TaMoIr4Co2 (space group Pm), 1 + 1 superlattice by PET-OMat-S (machine-learned potential) => mean atomic volume 14.0 Å³/atom
monoclinic AuLaO₂ (space group P2/c) by hybrid DFT (HSE06) => mean atomic volume 18.2 Å³/atom
monoclinic PtSn₄S₁₀ (space group C2/m) by r²SCAN+rVV10 => mean atomic volume 22.3 Å³/atom
orthorhombic Cu₃MnTe₂Se₂ (space group Cmm2) by DFT (PBEsol) => mean atomic volume 22.2 Å³/atom
hexagonal PtLa₂As₂ (space group P6₃/mmc) by PET-OMAD-S (machine-learned potential) => mean atomic volume 24.6 Å³/atom
monoclinic In₂Ge₃Br₈ (space group C2/m) by r²SCAN+rVV10 => mean atomic volume 32.8 Å³/atom
rhombohedral YbNaS₂ (space group R-3m) by DFT (r2SCAN) => mean atomic volume 22.0 Å³/atom [expt.: volume 21.68 Å³/atom (293 K, diffraction)]
tetragonal PtNi₃Ca₂Sb₄ (space group P-4m2) by DFT (r2SCAN) => mean atomic volume 20.4 Å³/atom
cubic Cs₃Bi (caesium bismuthide) (space group Fm-3m) by r²SCAN+rVV10 => mean atomic volume 49.0 Å³/atom
tetragonal ordered Rb₀.₅Na₀.₅BaP (space group P-4m2) by hybrid DFT (HSE06) => mean atomic volume 35.9 Å³/atom
Ag15P4S16Cl3 (space group I-43d), +3% biaxial strain in the (110) plane by DFT (r2SCAN) (remark: doubtful: the cells may differ in a second way, such as a distortion that only some of them made, so their differences needn't come from the stated change) => mean atomic volume 22.0 Å³/atom [expt.: unstrained Ag15P4S16Cl3 (I-43d): volume 21.49 Å³/atom (diffraction)]
NiPd4Al (space group Cmmm) by DFT (r2SCAN) => mean atomic volume 13.9 Å³/atom
rhombohedral ordered SnSe₀.₂Te₀.₈ (space group R-3m) by MACE-MPA-0 (machine-learned potential) => mean atomic volume 31.6 Å³/atom
GaSb (gallium antimonide), ε_biax = -1% in the (001) plane by mBEEF => mean atomic volume 28.9 Å³/atom
monoclinic Ga₂CuSi₄O₁₂ (space group C2) by r²SCAN+U+rVV10 => mean atomic volume 11.6 Å³/atom
hexagonal InFe₆Si (space group P-6m2) by PET-OMat-S (machine-learned potential) => mean atomic volume 12.6 Å³/atom
orthorhombic Au₄Li (space group Immm) by r²SCAN+rVV10 => mean atomic volume 16.5 Å³/atom
tetragonal Fe₂EuP₂ (space group I4/mmm) by DFT (r2SCAN) => mean atomic volume 16.6 Å³/atom
tetragonal Sc₂Ba₂O₅ (space group P4/mmm), 6 GPa by DFT (PBEsol) => mean atomic volume 14.7 Å³/atom
CeMg4N4 (space group C2/m) by DFT (r2SCAN) => mean atomic volume 13.4 Å³/atom
BaYNO (space group P4/mmm) by SCAN => mean atomic volume 18.0 Å³/atom
HfZr4Zn (space group P4/mmm) by DFT (r2SCAN) => mean atomic volume 21.6 Å³/atom
V11Co (space group Immm), +2.4% uniaxial strain along [001] by MEAM (force field) => mean atomic volume 13.6 Å³/atom
hexagonal CuNiSr (space group P-6m2) by DFT (r2SCAN) => mean atomic volume 20.8 Å³/atom